Computed values

KGdTe2 [R-3m, No. 166] | r²SCAN+rVV10 and PBEsol | highest polar LO phonon frequency: 167 cm^-1
NaInSnS4 [I-4, No. 82], antisite Sn on the In sublattice, at the allowed chemical potentials that minimize its formation energy | r²SCAN+rVV10 with HSE06 band edges | formation energy (charge +1, Fermi level at VBM): -1.78 eV | formation energy (charge -1, Fermi level at VBM): 2.80 eV
AlB2N2P [P3m1, No. 156] | DFT-r2SCAN | unit cell dimension a: 2.987 Å | c: 7.315 Å | ρ: 3.160 g/cc | average nearest-neighbor distance: 1.747 Å
CoNbTe2 [P3m1] | r²SCAN+rVV10 | average volume per atom: 23.7 Å3/atom; vs experimental value: CoNbTe2 (Cmce): volume = 22.05 Å³/atom (diffraction)
trigonal Sb2Te(0001) on top of X1-La2SiO5(100) | r²SCAN+rVV10 (remark: this method failed a lab check: work of separation) | interfacial work of separation: 0.38 J m⁻²
CaIn2Se4 [Cccm], at 600 K | r²SCAN+rVV10 | 50% thermal conductivity accumulation frequency: 35 cm^-1 | 90% thermal conductivity accumulation frequency: 104 cm^-1
Fe2NiB [I-4, No. 82] | r²SCAN + spin-orbit coupling | spin magnetization μ₀M: 1.67 T
La2Hg6SiGe [Amm2] | HISS | average volume per atom: 23.8 Å3/atom
Sc12C5S [C2/m, No. 12] | DFT-r2SCAN | C44: 18.0 GPa | C55: 18.2 GPa | C66: 75.7 GPa | C15: 13.2 GPa | C25: -13.1 GPa | C35: 0.0 GPa
NbSiSb [P4/nmm] | DFT-r2SCAN | formation energy: -0.46 eV/atom
hexagonal Mg(0001)/monoclinic CuNbO3(021) interface | r²SCAN+rVV10 with HSE06 band edges (remark: this method failed a lab check: a barrier's change between two metals on one substrate) | φBn: 0.229 eV | φBp: 2.01 eV
Ba8In2Sn [C2/m, No. 12] | DFT-r2SCAN | worst-axis ρ0λ: 144 ×10⁻¹⁶ Ω m² | spin polarisation of the current: 97 %
Pt(001) deposited on baddeleyite-type HfO2(001) | r²SCAN+rVV10 | film–substrate separation: 1.53 Å
tungsten(VI) oxide (WO3) [P-42_1m, No. 113] | r²SCAN shifted to the HSE06 gap | zero-frequency electronic refractive index: 2.25 | ε∞: 5.07 | refractive index at a wavelength of 589 nm: 2.37 | Δn(λ → ∞): 0.165 | Δn(589 nm): 0.225 | reciprocal dispersive power: 14; vs experimental value: WO3 (P21/c): refractive index = 2.3, electronic permittivity = 5 (300 K), size of the birefringence = 0.42 (single crystal, 298 K, maximum birefringence, modified Chaulnes method)
CoPdNi2In [P3m1, No. 156] | DFT-PBEsol (remark: without LO-TO splitting) | highest phonon wavenumber at q = 0 (without LO–TO splitting): 276 cm^-1
Fr2Li3I5 [C2/m, No. 12] | r²SCAN+rVV10 | EFG tensor eigenvalue Vzz for Fr: 9.70 ×10²¹ V/m² | Fr-site field-gradient asymmetry parameter: 0.99
indium niobate (InNbO4) [Pnc2, No. 30], 600 K | DFT-r2SCAN | frequency at which the normalised accumulated lattice thermal conductivity for 100 nm crystallites reaches 50%: 84 cm^-1 | frequency at which the normalised accumulated lattice thermal conductivity for 100 nm crystallites reaches 90%: 275 cm^-1
La2InSi2 [Pbam, No. 55] | DFT-r2SCAN | CIELAB lightness L*: 79 | a* coordinate in CIELAB color space: -1 | colour coordinate b*: 5 | CIELAB chroma C*: 5
Mg14NiCoO16 [Pmmm, No. 47] | r²SCAN+U | electron occupation of the 3d subshell per nickel atom: 8.2 | centroid of the occupied Ni 3d PDOS (E_VBM = 0): -2.78 eV | electron occupation of the 3d subshell per cobalt atom: 7.2 | centroid of the occupied Co 3d PDOS (E_VBM = 0): -2.40 eV | electron occupation of the 2p subshell per oxygen atom: 5.5 | centroid of the occupied O 2p PDOS (E_VBM = 0): -2.78 eV
Nb8Si [Cmcm, No. 63] | DFT-r2SCAN | ρ: 8.11 g/cc | energy above the convex hull of competing phases: 5 meV per atom | cohesive energy of the solid: 6.45 eV/atom | N(EF): 0.95 per eV per atom
o-hafnia [Pca2_1, No. 29], Ca at the Hf position | DFT-HSE06 (remark: further charges may be stable) | transition level ε(0/2−) measured from the VBM: 1.06 eV | transition level ε(0/2−) measured down from the CBM: 5.03 eV
SrAg2Te2 [C2/c, No. 15] | r²SCAN+rVV10 | EFG tensor eigenvalue Vzz for Ag: 11.5 ×10²¹ V/m² | Ag-site field-gradient asymmetry parameter: 0.58 | EFG tensor eigenvalue Vzz for Sr: -0.87 ×10²¹ V/m² | Sr-site field-gradient asymmetry parameter: 0.19 | magnitude of CQ(Sr): 6.41 MHz | highest pure quadrupole resonance frequency of strontium: 1.06 MHz
UO2I [Cmcm, No. 63] | r²SCAN+rVV10 | mean Bader basin volume V_Bader of U: 16.4 Å^3 | mean Bader basin volume V_Bader of O: 14.7 Å^3 | mean Bader basin volume V_Bader of I: 46.1 Å^3
HfZrO4 [Cmmm], interstitial Hf | r²SCAN with HSE06 band edges (remark: further charges may be stable) | unpaired electron count at charge +4: 0.00 | unpaired electron count at charge +2: 0.00 | unpaired electron count at charge 0: 0.00 | unpaired electron count at charge -1: 1